{"formula": "Sn2CoZr6", "sg": "P-62m", "xc": "DFT (r2SCAN)", "shear modulus [GPa]": 58, "Young's modulus [GPa]": 149}
{"formula": "Ni6Co2MgCa3", "sg": "Pm", "xc": "DFT-PBE", "magnetic moment [μB/atom]": 0.36}
{"formula": "Ti4CS", "sg": "I-4m2", "case": "(1 0 0)-oriented surface, 8.9 Å slab", "xc": "DFT-PBE", "surface energy [J/m2]": 1.08}
{"formula": "SnPdLa", "sg": "P63/mmc", "xc": "DFT (r2SCAN)", "formation energy [eV/atom]": -0.92}
{"formula": "Ga3Pt2", "sg": "P-3m1", "case": "using the Ni2Ga3 cell parameters", "xc": "DFT-PBE", "density of states within about 0.2 eV of the Fermi level [states/eV per atom]": 0.195}
{"formula": "Pt4SiBi2", "sg": "P4/nmm", "case": "element: Pt", "xc": "DFT (r2SCAN)", "mean screening shift of Pt 4f7/2 [eV]": 0.64}
{"formula": "Zr5Ba5Ge2S19", "sg": "C2/m", "xc": "r2SCAN+rVV10", "lowest optical vibration at Γ [cm⁻¹]": 9, "highest vibration at Γ, with the longitudinal shift [cm⁻¹]": 446, "mean frequency of the polar vibrations [cm⁻¹]": 23}
{"formula": "SnGe4Pb", "sg": "I-4m2", "xc": "LAK", "remark": "doubtful: it includes the strain energy of another functional's geometry", "formation energy [eV/atom]": 0.15}
{"formula": "TaZr2UN4", "sg": "R3m", "xc": "DFT (r2SCAN)", "density [g/cm³]": 11.16, "cohesive energy [eV/atom]": 7.15, "states at Fermi level [per eV per atom]": 0.38}
{"formula": "Tl3NaSe4", "sg": "P4/nbm", "xc": "hybrid DFT (HSE06)", "calculated band gap [eV]": 1.33}
{"formula": "Al3NiTa2", "sg": "P63/mmc", "xc": "DFT-PBE", "density [g/cm³]": 9.35, "energy above competing phases [meV/atom]": -64, "cohesive energy [eV/atom]": 5.69, "states at Fermi level [per eV per atom]": 0.30}
{"formula": "TiAg3KSe4", "sg": "P-43m", "xc": "r2SCAN+rVV10", "magnetic moment [μB/atom]": 0.00}
{"formula": "TaZrS3", "sg": "P-31m", "xc": "DFT-PBE", "magnetic moment [μB/atom]": 0.00}
{"formula": "V2KF6", "sg": "Fm-3m", "xc": "DFT (r2SCAN)", "density [g/cm³]": 3.34, "cohesive energy [eV/atom]": 4.93, "states at Fermi level [per eV per atom]": 0.53}
{"formula": "Fr2GeH6", "sg": "Fm-3m", "xc": "G0W0 with the Bethe-Salpeter equation (from r2SCAN)", "remark": "estimated for the indirect exciton, with the direct one at 3.26 eV", "calculated optical gap by G0W0 and the Bethe-Salpeter equation [eV]": 2.93}
{"formula": "FeAlRh2O6", "sg": "P-6m2", "case": "double counting: following, kelvin: 600", "xc": "PBEsol+DMFT at 600 K, paramagnetic", "paramagnet's gap by DMFT [eV]": 2.0, "paramagnet's largest lasting local moment along one axis by DMFT [μB]": 4.6, "largest instantaneous local moment along one axis by DMFT [μB]": 4.66}
{"formula": "Nb5Si3", "sg": "I4/mcm", "observed": "density = 7.16 g/cm³", "xc": "DFT-PBE", "density [g/cm³]": 7.07, "energy above competing phases [meV/atom]": 34, "cohesive energy [eV/atom]": 6.73, "states at Fermi level [per eV per atom]": 0.50}
{"formula": "B2 CsCl", "observed": "volume = 35.04 Å³/atom (diffraction)", "xc": "r2SCAN0", "volume [Å³/atom]": 35.2}
{"formula": "SnO, doped with 10^17.2 cm⁻³ Na, grown at 450 °C with anion share 1", "xc": "VASP (PBEsol with hybrid band edges)", "log10 of the holes per cm³": 17.19, "supersaturation [eV]": -0.204}
{"formula": "MgO", "observed": "band gap = 7.7 eV (direct, optical)", "xc": "DFT (r2SCAN)", "calculated band gap [eV]": 5.68}
{"formula": "ZnCuSr", "sg": "Pnma", "xc": "DFT (r2SCAN)", "width of the hyperbolic range of photon energy [eV]": 0.00, "chroma C*": 5, "lightness L*": 85, "redness a*": -5, "yellowness b*": 2, "least plasma energy over polarisations [eV]": 3.00}
{"formula": "RuMoN", "sg": "P4/nmm", "case": "using the TaRuN cell parameters", "xc": "DFT (r2SCAN)", "mean distance to the nearest neighbour [Å]": 2.093, "mean distance from the Mo site to its 5 nearest neighbours [Å]": 2.167}
{"formula": "AlSb", "sg": "F-43m", "case": "-3% uniaxial strain along [110]", "observed": "unstrained AlSb (F-43m): volume = 28.86 Å³/atom (diffraction)", "xc": "rSCAN", "volume [Å³/atom]": 29.1}
{"formula": "AlCrGe", "sg": "Fdd2", "xc": "DFT (r2SCAN)", "bulk modulus [GPa]": 85}
{"formula": "In2Cd", "sg": "I4/mmm", "xc": "DFT (r2SCAN)", "magnetic moment [μB/atom]": 0.00}
{"formula": "BaPaO3", "sg": "Pm-3m", "xc": "hybrid DFT (HSE06)", "calculated least direct gap [eV]": 1.46}
{"formula": "Y2O2CN2", "sg": "P-3m1", "xc": "DFT (r2SCAN)", "magnetic moment [μB/atom]": 0.00}
{"formula": "AlCuAu2", "sg": "I-4m2", "xc": "SevenNet-l3i5 (machine-learned potential)", "elastic constant C11 [GPa]": 113.5, "elastic constant C12 [GPa]": 157.0, "elastic constant C13 [GPa]": 108.7, "elastic constant C33 [GPa]": 150.2, "elastic constant C44 [GPa]": -6.65}
{"formula": "Th2Pa7Co6", "sg": "R-3", "xc": "DFT (r2SCAN)", "volume [Å³/atom]": 19.9}
{"formula": "rock salt KI", "case": "under 2 GPa pressure", "observed": "KI (Fm-3m) at ambient pressure: band gap = 6.3 eV (direct)", "xc": "DFT-PBEsol", "calculated band gap [eV]": 4.15}
{"formula": "BiPbAgF8", "sg": "I-4", "xc": "DFT (r2SCAN)", "magnetic moment [μB/atom]": 0.00}
{"formula": "Al4PSb3", "sg": "R3m", "xc": "DFT-PBEsol", "elastic Debye temperature [K]": 312.4}